Calculated properties

We ran DFT-PBEsol on Sr3InO (#221) ((001) biaxial strain, ε = -1%) (remark: without LO-TO splitting) and found that its highest zone-center phonon is 235 cm⁻¹.
We ran r²SCAN+U on CuMg2Co3O8 (R3m) (remark: without LO-TO splitting) and found that its highest zone-center phonon is 718 cm⁻¹.
When BaSi2 (#212) ((001) biaxial strain, ε = -0.75%) is calculated with DFT (r2SCAN) (remark: without LO-TO splitting), the highest zone-center phonon is 359 cm⁻¹. Experiment gives BaSi2 (orthorhombic, Pnma) a highest zone-centre phonon of 486 cm⁻¹ (film, Raman microscopy).
When AgScZrS4 (#74) is calculated with DFT (r2SCAN) (remark: without LO-TO splitting), the highest zone-center phonon is 362 cm⁻¹.
When NbCoP (#62) is calculated with DFT (r2SCAN) (remark: without LO-TO splitting), the highest zone-center phonon is 415 cm⁻¹.
We ran PBEsol+U on SrMnSbF (#129) (remark: without LO-TO splitting) and found that its highest zone-center phonon is 251 cm⁻¹.
We ran SevenNet-l3i5 (machine-learned potential) on gamma-TiCu (#129) ((110) biaxial strain, ε = +1.5%) (remark: without LO-TO splitting) and found that its highest zone-center phonon is 284 cm⁻¹.
We ran r²SCAN+D3(BJ) on Hf2S4Br3Cl (#1) (remark: without LO-TO splitting) and found that its highest zone-center phonon is 554 cm⁻¹.
When YOF (#70) is calculated with DFT (r2SCAN) (remark: has imaginary modes; without LO-TO splitting), the highest zone-center phonon is 592 cm⁻¹.
When Ca6Se3TeS2 (C2/m) is calculated with hybrid DFT (HSE06) (remark: without LO-TO splitting), the highest zone-center phonon is 250 cm⁻¹.
When ZnInPSe (#160) is calculated with DFT (r2SCAN) (remark: without LO-TO splitting), the highest zone-center phonon is 332 cm⁻¹.
When Lu5In (#123) is calculated with DFT-PBEsol (remark: without LO-TO splitting), the highest zone-center phonon is 130 cm⁻¹.